DFT results

trisodium orthovanadate [Pmn21]
functional: r2SCAN
electron self-trapping energy: 0.93 eV
depth of the self-trapped electron's level: 1.98 eV
self-trapping energy of an electron on a metal or metalloid: 0.93 eV

TiNb3O6 [R-3]
functional: r2SCAN+U with spin–orbit coupling
remark: The undoped crystal's own electrons and holes change the coefficient by 10 μV/K or more up to 10¹⁸ per cm³ at 600 K and up to 10²⁰ at 900 K, and the second set's often at heavier doping and lower temperature too. Those values hang on the gap, and on giving electrons and holes the same relaxation time. HSE06 gives these bands a gap of 1.36 eV
undoped carriers of each sign (600 K): 5.8e+17 per cm³
undoped carriers of each sign (900 K): 1.1e+19 per cm³

F3HMgRb2 [Immm]
functional: r2SCAN
volume: 16.3 Å³/atom

In2GaAlSb2P2 [P1]
functional: HISS+SOC
calculated band gap: 1.58 eV

Hf2FeN [P63/mmc]
functional: PBEsol+DMFT
largest lasting moment of a d shell in the paramagnet: 0.791 μB
largest instantaneous moment of a d shell: 1.925 μB
mass enhancement of the quasiparticles: 2.156

cobalt palladium platinum germanide (Co2PdPtGe2) [P4mm]
functional: r2SCAN
mean Bader basin volume (Co): 10.8 Å³
mean Bader basin volume (Pd): 16.2 Å³
mean Bader basin volume (Pt): 18.9 Å³
mean Bader basin volume (Ge): 12.8 Å³

BaCu2GeS4 [P3121], geometry optimized with r2SCAN
functional: DD-r2SCANH with spin-orbit coupling
calculated band gap: 2.48 eV
experiment: band gap 2.49 eV (UV-vis diffuse reflectance)

glassy Al2O3, substitutional Mn impurity at the Al site, mean over sites, Fermi level at the valence band's top, against δ-Mn and fcc Al
functional: r2SCAN
remark: the same calculation in HSE06 failed its lab check; a learned potential made the glass
formation energy (charge +2): 3.02 eV
formation energy (charge +1): 2.55 eV
formation energy (charge 0): 3.46 eV
formation energy (charge -1): 6.04 eV

Ti2CuIn intermetallic [I4/mmm]
functional: r2SCAN
states at the Fermi level per eV per atom of its element (Ti 3d): 0.62
states at the Fermi level per eV per atom of its element (Cu 3d): 0.064
states at the Fermi level per eV per atom of its element (In 5s): 0.011
states at the Fermi level per eV per atom of its element (In 5p): 0.13

strontium gadolinium osmium oxide (Sr2GdOsO6) [P21/c]
functional: r2SCAN
Curie Weiss temperature: -107 K

K2WO3(TeO3) [P213], (110) surface
functional: r2SCAN
surface energy: 0.39 J/m2

Y3Ru2Sn intermetallic [P4/mmm]
functional: r2SCAN
states at the Fermi level: 0.40 per eV per atom

thallium nickel cobalt oxide (TlNiCo3O8) [C2/m]
functional: r2SCAN+U
electron density of states mass: 1.8 m_e
effective density of conduction states at 300 K: 6.2e+19 per cm³
distance to the next conduction band of its spin: 1.14 eV
hole mass: 3.0 m_e
hole density of states mass: 3.9 m_e
effective density of valence states at 300 K: 1.9e+20 per cm³

barium chromium plutonium oxide (Ba2CrPuO6) [Fm-3m]
functional: r2SCAN+U
field gradient Vzz (Ba): -0.121 ×10²¹ V/m²
field gradient's asymmetry (Ba): 0.00
quadrupole coupling size (Ba): 0.693 MHz
highest NQR line (Ba): 0.346 MHz
field gradient Vzz (Cr): -0.021 ×10²¹ V/m²
field gradient's asymmetry (Cr): 0.00

LiSmGe [P-62m], holes
functional: HSE06
Seebeck coefficient at 900 K (doping 1e+21 per cm³): 107 μV/K

ScPt2Zn intermetallic [I4/mmm], [100] axis strained uniaxially by -2.25%
functional: HSE06
calculated band gap: 0.00 eV

glassy SbSe
functional: r2SCAN+rVV10
remark: a learned potential made the glass
density: 5.42 g/cm³

CrNi9Zn2 intermetallic [P4/mmm]
functional: r2SCAN with spin–orbit coupling
spin magnetisation: 0.08 T

cyclododecasulfur (elemental sulfur)
functional: r2SCAN+D4
shear modulus: 4 GPa
Young's modulus: 12 GPa
experiment: S (Fddd): Young's modulus 19.4 GPa; S (orthorhombic, Fddd): shear modulus 5.3 GPa (single crystal, 298 K, isotropic aggregate value)

K4Zn2GeSi [Amm2]
functional: HSE06
calculated band gap: 0.74 eV

W2Ga3Al4 intermetallic [C2/m]
functional: r2SCAN
absorption of a small sphere in water (400 to 700 nm): 6.9 μm²/μm³
absorption of a small sphere in water (700 to 1350 nm): 3.7 μm²/μm³

lanthanum copper tin selenide (La3CuSnSe7) [P63]
functional: r2SCAN with spin–orbit coupling
valence spin splitting: 94 meV
valence spin splitting coefficient α: 0.52 eV Å
conduction spin splitting: 1 meV

PdIBr [P21/c]
functional: r2SCAN+rVV10
field gradient Vzz (I): -66.3 ×10²¹ V/m²
field gradient's asymmetry (I): 0.28
quadrupole coupling size (I): 1104 MHz
highest NQR line (I): 326 MHz
field gradient Vzz (Br): -36.7 ×10²¹ V/m²
field gradient's asymmetry (Br): 0.38

barium nickel germanide (BaNi5Ge3) [Cmcm]
functional: HSE06
calculated band gap: 0.00 eV